compound; space group; case; theory; remark; calculated VBM–CBM gap [eV]; lab value
Ni3IrSb8; P2/m; -; r2SCAN; -; 0.00; -
Y3CuPbS7; P63; -; HSE06; -; 1.57; -
V2Pd5; C2/c; (001) facet, 7.0 Å film; HSE06; -; 0.00; -
Sr3Cu2Sc2O5S2; I4/mmm; -; r2SCAN+rVV10; -; 2.32; band gap = 3.11 eV (powder, diffuse reflectance)
ZnIn4P4S; R3m; -; GW (G₀W₀@r2SCAN); -; 1.45; -
Cs3NaU3S8; R-3m; -; HSE06; -; 2.37; -
Fe(SO4)F; P-1; -; HSE06; -; 3.79; -
KClF2; R-3m; -; LDA; -; 3.03; -
MgCr3O9; Cc; -; HSE06; -; 2.26; -
Ba3Ga2Bi4; C2/c; -; HSE06; -; 0.39; -
C10H13AgO2S2; P-1; -; HSE06; -; 3.75; -
CuAl3; Pm-3n; -; HSE12s; -; 0.00; -
Li2MgHgF8; Cmmm; -; HSE06; -; 1.45; -
CdSc2O4; Fd-3m; -; HSE06; -; 4.49; -
pyrochlore scandium pyrogermanate; -; -; HSE06; -; 5.60; -
SiP2N4S; P21; -; r2SCAN+rVV10; -; 3.08; -
Cd2ZnSe3; Pnma; -; HSE06; -; 1.90; Cd2ZnSe3 (alloy, P63mc): band gap = 1.99 eV (295 K, photoluminescence)
Nb8CuNi3Al12; R-3m; -; HSE06; -; 0.00; -
Cd3Tl2Sb3; C2/m; -; HSE06; -; 0.40; -
TiNb2Mn3; P4/mmm; +1% uniaxial strain along [100]; r2SCAN-L; -; 0.00; -
Ba3HfZrTiO9; P3m1; -; HSE06; -; 4.13; -
Li3Tb2DyS6; C2/m; -; HSE06; 4f levels left out; 2.81; -
C18H24CdN10O6; P-1; -; HSE06; -; 4.65; -
Sr4IrGe; C2/c; -; r2SCAN; -; 0.00; -
hexagonal neodymium hydroxide; -; -; HSE06; 4f levels left out; 5.43; -
NbGeSb; P4/nmm; -; r2SCAN; -; 0.00; -
scheelite-type europium(II) molybdate; -; -; HSE06; -; 0.89; -
Hf3TiGe7TcF32; Cm; -; HSE06; -; 3.11; -
CsLiMo3O10; Pnma; -; HSE06; -; 4.17; -
ZrMo3; Fm-3m; -; LDA (VWN)+SOC; -; 0.00; -
Rb2ReI2Br4; I4/m; -; HSE06; -; 2.72; -
Cd4ZnSTe4; R3m; -1.5% biaxial strain in the (11-20) plane, other dimensions held; r2SCAN0; -; 2.10; -